{"formula": "orthorhombic NiRhBi6", "sg": "Pmc21, orthorhombic", "xc": "r²SCAN", "formation energy [eV/atom]": -0.1}
{"formula": "GeBi2SeTe3", "case": "sheet, two layers, parallel, Te over Se", "xc": "rev-vdW-DF2", "remark": "doubtful", "density of states within about 0.2 eV of the Fermi level [states/eV per atom]": 0.084}
{"formula": "orthorhombic TiB (titanium monoboride)", "sg": "Pnma, orthorhombic", "experiment": "Young's modulus = 371 GPa", "xc": "r²SCAN", "shear modulus [GPa]": 202.1, "Young's modulus [GPa]": 462}
{"formula": "tetragonal GaBP2", "sg": "P-4m2, tetragonal", "case": "biaxially strained by +1% in the (001) plane", "xc": "mBJ", "calculated band gap [eV]": 1.4}
{"formula": "orthorhombic Na2TlTe3", "sg": "Cmcm, orthorhombic", "xc": "a learned potential, on a structure that the potential relaxed and DFT didn't", "volume by a learned potential, on a structure that it relaxed and DFT didn't [Å³ per atom]": 34.05, "formation energy by a learned potential, on a structure that it relaxed and DFT didn't [eV per atom]": -0.571, "energy above rivals by a learned potential, on a structure that it relaxed and DFT didn't [meV per atom]": 72}
{"formula": "Au2SnIn", "sg": "P3m1", "xc": "LDA", "formation energy [eV/atom]": -0.1}
{"formula": "antifluorite lithium selenide", "sg": "Fm-3m, cubic", "xc": "PBE+D3(BJ)", "lowest optical phonon at the zone centre (negative if imaginary) [cm⁻¹]": 308.0}
{"formula": "B2 CoAl", "sg": "Pm-3m", "case": "+2.25% biaxial strain in the (111) plane, other dimensions held", "experiment": "unstrained CoAl (Pm-3m): band gap = 0 eV (metallic, no gap)", "xc": "PBEsol", "calculated band gap [eV]": 0.0}
{"formula": "orthorhombic BaPdSb", "sg": "Pnma, orthorhombic", "xc": "r²SCAN", "formation energy [eV/atom]": -0.9}
{"formula": "tetragonal GeSiO4", "sg": "I-4, tetragonal", "xc": "PBE", "static dielectric constant": 5}
{"formula": "trigonal SrAlSiH", "sg": "P3m1, trigonal", "case": "biaxially strained by -0.75% in the (0001) plane", "xc": "PBEsol", "elastic constant C33 [GPa]": 62.28, "elastic constant C44 [GPa]": 45.69, "energy relative to the unstrained cell [meV/atom]": 1.238, "mean in-plane stress, positive in tension [GPa]": -1.337, "Poisson's ratio (Hill average)": 0.194, "longitudinal speed of sound in a polycrystal [km/s]": 5.968}
{"formula": "rhombohedral CoFe2VO6", "sg": "R3, rhombohedral", "xc": "r²SCAN", "largest atomic moment [μB]": 3.70, "magnetisation [T]": 0.24, "size of the spin polarisation at Fermi level [%]": 100, "lead of parallel spins over the best other order [meV per magnetic atom]": -98.5}
{"formula": "monoclinic WTeO6", "sg": "P21/c, monoclinic", "xc": "a calculation of effective masses (r²SCAN on HSE06's structure, without spin-orbit coupling)", "mean hole mass [mₑ]": 2.69, "density-of-states mass of the electrons [mₑ]": 0.72, "electron mass in the lightest direction [mₑ]": 0.49, "electron mass in the heaviest direction [mₑ]": 0.53, "electrons' distance to the next band at their edge [eV]": 1.15, "density-of-states mass of the holes [mₑ]": 4.22}
{"formula": "Tl3CuO2", "sg": "C2/c", "xc": "r²SCAN", "magnetic moment [μB/atom]": 0.0}
{"formula": "layered α-lithium aluminum oxide", "case": "under +2.25% shear between [0001] and [1-100]", "xc": "rigid-ion Morse (force field)", "energy relative to the unstrained cell [meV/atom]": 0.994, "shear stress [GPa]": 1.805}
{"formula": "gamma-copper(I) chloride", "experiment": "band gap = 3.4 eV", "xc": "HSE06", "calculated band gap [eV]": 2.4}
{"formula": "trigonal LiLa2CCl2", "sg": "P-3m1, trigonal", "xc": "r²SCAN", "formation energy [eV/atom]": -1.5}
{"formula": "tetragonal LiBaVO4", "sg": "I-4, tetragonal", "xc": "HSE06", "calculated least direct gap [eV]": 5.66}
{"formula": "Li2IrO4", "sg": "P2/c", "xc": "r²SCAN", "energy above competing phases [meV/atom]": 23}
{"formula": "IrAsTe", "sg": "P213", "xc": "r²SCAN+rVV10", "magnetic moment [μB/atom]": 0.0}
{"formula": "K2BaSnS4", "sg": "Cm", "experiment": "K2BaSnS4 (trigonal): density = 3.295 g/cm³ (153 K, calculated from X-ray cell)", "xc": "r²SCAN+rVV10", "density [g/cm³]": 3.48, "energy above competing phases [meV/atom]": -2, "cohesive energy [eV/atom]": 3.93}
{"formula": "alpha-Zr", "sg": "P63/mmc", "case": "+2.4% uniaxial strain along [11-20]", "xc": "PET-OMat-S (machine-learned potential)", "energy relative to the unstrained cell [meV/atom]": 2.866, "uniaxial stress, positive in tension [GPa]": 1.528}
{"formula": "hexagonal LiZnGe", "sg": "P-6m2, hexagonal", "xc": "r²SCAN", "density [g/cm³]": 5.00, "energy above competing phases [meV/atom]": -9, "states at Fermi level [per eV per atom]": 0.17}
{"formula": "cubic Cd2Al3O6", "sg": "I-43m, cubic", "xc": "HSE06", "calculated least direct gap [eV]": 4.14}